| formula | space group | system | method | remark | result | experimental value |
|---|---|---|---|---|---|---|
| Ga3U | Pm-3m, No. 221 | - | DFT-r2SCAN | - | energy above the convex hull 0.0 meV/atom; cohesive energy per atom 3.89 eV per atom; N(EF) 0.41 per eV per atom; bare electronic specific heat coefficient γ 3.88 mJ/(mol K²); mass per unit volume 9.63 g/cc; formation energy with SOC -0.399 eV per atom | Sommerfeld coefficient 50 mJ/(mol K²) (AuCu3 type, approximate value), density 9.686 g/cm³ (Cu3Au type, X-ray density), formation enthalpy -153 kJ/mol (298.15 K, liquid gallium solution calorimetry) |
| Ba3Sr | P-6m2 | - | DFT-r2SCAN | - | energy above the convex hull 0.0 meV/atom; cohesive energy per atom 2.03 eV per atom; N(EF) 0.51 per eV per atom; bare electronic specific heat coefficient γ 4.84 mJ/(mol K²); mass per unit volume 3.22 g/cc | - |
| TaNi6Cu | P-6m2 | - | DFT-r2SCAN | - | energy above the convex hull 70 meV/atom; cohesive energy per atom 5.07 eV per atom; N(EF) 0.67 per eV per atom; bare electronic specific heat coefficient γ 12.56 mJ/(mol K²); mass per unit volume 10.9 g/cc; formation energy with SOC -0.103 eV per atom | - |
| CuBO2 | I-42d, No. 122 | - | DFT-r2SCAN | - | entropy of lattice vibrations at 50 K 5.2 J/(mol K); entropy of lattice vibrations at 100 K 18.4 J/(mol K); entropy of lattice vibrations at 200 K 42.8 J/(mol K); entropy of lattice vibrations at 298 K 64.8 J/(mol K); entropy of lattice vibrations at 600 K 117.6 J/(mol K); entropy of lattice vibrations at 1000 K 164.0 J/(mol K) | - |
| PtSi2 | Fm-3m, No. 225 | - | DFT-PBEsol | - | linear CTE α_avg (300 K) 8.240 10⁻⁶/K; mode-averaged Grüneisen parameter at T = 300 K 1.777; heat capacity Cp at 300 K 67.83 J/(mol K); entropy at 298.15 K 80.58 J/(mol K) | - |
| melt-quenched amorphous Ge40Se60 | - | - | r²SCAN+rVV10 | a learned potential made the glass | vibrational entropy at 300 K 4.79 k_B per atom; zero-point vibrational energy (ZPVE) 27.7 meV/atom | - |
| PtYCa2 | Amm2, No. 38 | - | DFT-r2SCAN | - | energy above the convex hull 75 meV/atom; cohesive energy per atom 4.11 eV per atom; N(EF) 0.64 per eV per atom; bare electronic specific heat coefficient γ 6.00 mJ/(mol K²); mass per unit volume 4.68 g/cc; formation energy with SOC -0.602 eV per atom | - |
| Rh2PdTe2 | Ibam, No. 72 | - | DFT-r2SCAN | - | energy above the convex hull 45 meV/atom; cohesive energy per atom 4.21 eV per atom; N(EF) 0.29 per eV per atom; bare electronic specific heat coefficient γ 3.45 mJ/(mol K²); mass per unit volume 10.08 g/cc; formation energy with SOC -0.291 eV per atom | - |
| niobium(II) oxide (NbO) | Pm-3m, No. 221 | - | PBEsol+DMFT | - | Sommerfeld constant 2.644 mJ/(mol K²) | Sommerfeld coefficient 2.48 mJ/(mol K²) (ordered defect NaCl) |
| Zn5Mo | P-3m1, No. 164 | element: Zn | r²SCAN, harmonic | - | first phonon band gap edge ratio from r2SCAN (upper/lower, 1 when there is no gap) 1; zero-point energy (ZPE) calculated with r2SCAN 28.3 meV/atom; r2SCAN vibrational entropy at 298 K 208.8 J/(mol K); zinc phonon band centre ωav (r2SCAN) 146 cm⁻¹; mean force constant of Zn (r2SCAN) 91 N/m; one-dimensional root-mean-square displacement of zinc at 0 K from r2SCAN 0.0448 Å | - |
| Sr2Cu2TeO6Br2 | P21/c | - | DFT-r2SCAN | - | Cv(50 K) 75 J/(mol K); Cv(100 K) 146 J/(mol K); Cv(200 K) 225 J/(mol K); Cv(298 K) 265 J/(mol K); Cv(600 K) 307 J/(mol K); Cv(1000 K) 317 J/(mol K) | - |
| TiCr2Mn | F-43m | - | DFT-r2SCAN | - | energy above the convex hull 102 meV/atom; cohesive energy per atom 3.68 eV per atom; N(EF) 0.78 per eV per atom; bare electronic specific heat coefficient γ 7.36 mJ/(mol K²); mass per unit volume 6.46 g/cc | - |
| VTiC | P4/nmm, No. 129 | on the lattice of TiVN | PBEsol+DMFT | - | Sommerfeld constant 7.179 mJ/(mol K²) | - |
| Ni6WV | Pmm2, No. 25 | - | DFT-r2SCAN | - | energy above the convex hull 1 meV/atom; cohesive energy per atom 5.21 eV per atom; N(EF) 0.66 per eV per atom; bare electronic specific heat coefficient γ 12.40 mJ/(mol K²); mass per unit volume 10.84 g/cc; formation energy with SOC -0.142 eV per atom | - |
| InAlO3 | Pnma | - | r²SCAN, harmonic, at constant volume | - | harmonic heat capacity at 298 K by r2SCAN 90.0 J/(mol K) | - |
| melt-quenched amorphous Ge5Te66Se29 | - | - | r²SCAN+rVV10 | a learned potential made the glass | vibrational entropy at 300 K 5.91 k_B per atom; zero-point vibrational energy (ZPVE) 19.0 meV/atom | - |
| InCoAgF6 | P-31c, No. 163 | - | r²SCAN+U | - | Cv(50 K) 54.9 J/(mol K); Cv(100 K) 108.0 J/(mol K); Cv(200 K) 171.0 J/(mol K); Cv(298 K) 196.2 J/(mol K); Cv(600 K) 216.9 J/(mol K); Cv(1000 K) 221.4 J/(mol K) | - |
| AlNi5Se2 | I4/mmm, No. 139 | nanosheet, 3 layers | PBEsol+DMFT | - | Sommerfeld constant 13.536 mJ/(mol K²) | - |
| hcp cobalt metal (Co) | P63/mmc, No. 194 | - | PBEsol+DMFT | - | Sommerfeld constant 12.68 mJ/(mol K²) | Sommerfeld coefficient 4.73 mJ/(mol K²) (low-temperature specific heat) |
| NiTm2As2 | P63/mmc, No. 194 | - | DFT-r2SCAN | - | energy above the convex hull 28 meV/atom; N(EF) 0.21 per eV per atom; bare electronic specific heat coefficient γ 2.45 mJ/(mol K²); mass per unit volume 9.22 g/cc | - |
| La4Ir2Se | R-3m | - | r²SCAN+rVV10 | - | energy above the convex hull 27 meV/atom; cohesive energy per atom 6.10 eV per atom; N(EF) 0.31 per eV per atom; bare electronic specific heat coefficient γ 5.18 mJ/(mol K²); mass per unit volume 8.07 g/cc; formation energy with SOC -1.099 eV per atom | - |
| Pb3S2Se | P-3m1, No. 164 | - | DFT-r2SCAN | - | entropy at 298.15 K 287.34 J/(mol K) | - |
| Mg3AgSe4 | Pm-3m, No. 221 | - | DFT-r2SCAN | - | energy above the convex hull 22 meV/atom; cohesive energy per atom 3.37 eV per atom; N(EF) 0.16 per eV per atom; bare electronic specific heat coefficient γ 3.04 mJ/(mol K²); mass per unit volume 5.02 g/cc | - |
| CdPt4PdSb | P4/mmm | - | PBEsol+DMFT | - | Sommerfeld constant 5.390 mJ/(mol K²) | - |
| ordered RuGa0.5Al0.5 | Fm-3m, No. 225 | - | DFT-PBEsol | - | lowest ω_opt(Γ) (< 0 if imaginary) 174.1 cm⁻¹; linear CTE α_avg (300 K) 8.769 10⁻⁶/K; mode-averaged Grüneisen parameter at T = 300 K 2.035; heat capacity Cp at 300 K 47.46 J/(mol K); entropy at 298.15 K 57.70 J/(mol K) | - |
| IrFeHf2 | P4/mmm, No. 123 | - | PBEsol+DMFT | - | Sommerfeld constant 22.820 mJ/(mol K²) | - |
| Ca2MgZn | Cmcm | - | DFT-r2SCAN | - | energy above the convex hull 11 meV/atom; cohesive energy per atom 2.00 eV per atom; N(EF) 0.71 per eV per atom; bare electronic specific heat coefficient γ 6.72 mJ/(mol K²); mass per unit volume 2.52 g/cc | - |
| amorphous W71Mg29 | - | - | DFT-r2SCAN | a learned potential made the glass; the alloy has partly unmixed; some cells are partly ordered | N(EF) 0.60 per eV per atom; bare electronic specific heat coefficient 1.7 ×10⁻⁴ k_B/K per atom | - |
| Y5Ru3 | I4/mcm | - | DFT-r2SCAN | - | energy above the convex hull 50 meV/atom; cohesive energy per atom 5.22 eV per atom; N(EF) 0.80 per eV per atom; bare electronic specific heat coefficient γ 15.04 mJ/(mol K²); mass per unit volume 6.59 g/cc | - |
| Ba2PF | Pnma | - | PET-MAD, harmonic, at constant volume, on a structure that the potential relaxed and DFT didn't | - | harmonic heat capacity at 298 K by a learned potential 95.6 J/(mol K) | - |
| full-Heusler VFe2Si | - | - | DFT-r2SCAN | - | energy above the convex hull 0.0 meV/atom; cohesive energy per atom 5.03 eV per atom; N(EF) 0.36 per eV per atom; bare electronic specific heat coefficient γ 3.40 mJ/(mol K²); mass per unit volume 7.10 g/cc | - |
| Al7Ni2Y3 | R-3m, No. 166 | - | DFT-r2SCAN | - | energy above the convex hull 17 meV/atom; cohesive energy per atom 4.52 eV per atom; N(EF) 0.45 per eV per atom; bare electronic specific heat coefficient γ 12.7 mJ/(mol K²); mass per unit volume 4.42 g/cc | - |